First-principles data

compound; symmetry; experimental value; method; enthalpy of formation [eV atom⁻¹]
ScPd2AgGa2; #164; -; r²SCAN; -0.62
columbite MnNb2O6; -; -; r²SCAN; -2.76
SnAs4Se7; #164; -; r²SCAN+rVV10; -0.14
Zr3TiC2Sb2; P3m1; -; r²SCAN; -0.85
rhombohedral GeTe; -; formation enthalpy -49.5 kJ/mol, or -0.2565 eV/atom (powder, 298 K); rev-vdW-DF2; -0.10
Cs2NaAlBr3F3; #42; -; r²SCAN+D3(BJ); -2.64
La11Cr4ThN20; #75; -; GGA-PBEsol; -1.33
Y8GeTe4Se3; R-3m; -; r²SCAN+rVV10; -1.75
C13H12ClNO; #2; -; r²SCAN+rVV10; -0.11
ordered In0.75Ga0.25N; #121; -; HSE06+D3; -0.14
NiZnGa4; P4/mcc; -; r²SCAN; -0.10
Sr2PtAgN; #123; -; r²SCAN; -0.58
BaSbAsO6; #149; -; SevenNet-l3i5+D3(BJ) (machine-learned potential); -1.89
Sc4Pt3Ga; #166; -; r²SCAN; -1.15
IrCuAl; #74; -; LDA; -0.30
La2RhIrAl4; #38; -; r²SCAN; -0.85
Sc2RhIrGa4; Amm2; -; r²SCAN; -0.80
BaCu2(AsO4)2; #14; -; r²SCAN; -1.57
Y3Li4Ge4; #71; -; GGA-PBEsol; -0.72
Pb2V2O5(SeO3)2; P-1; -; PBE+U; -1.76
In2Ga2N3Sb; #6; -; r²SCAN+SOC; -0.04
Y3Mg3CuAgAl; P-6; -; r²SCAN; -0.28
MgHfPt4Zn2; #123; -; r²SCAN; -0.86
YFeSiH; P4/nmm; -; r²SCAN; -0.64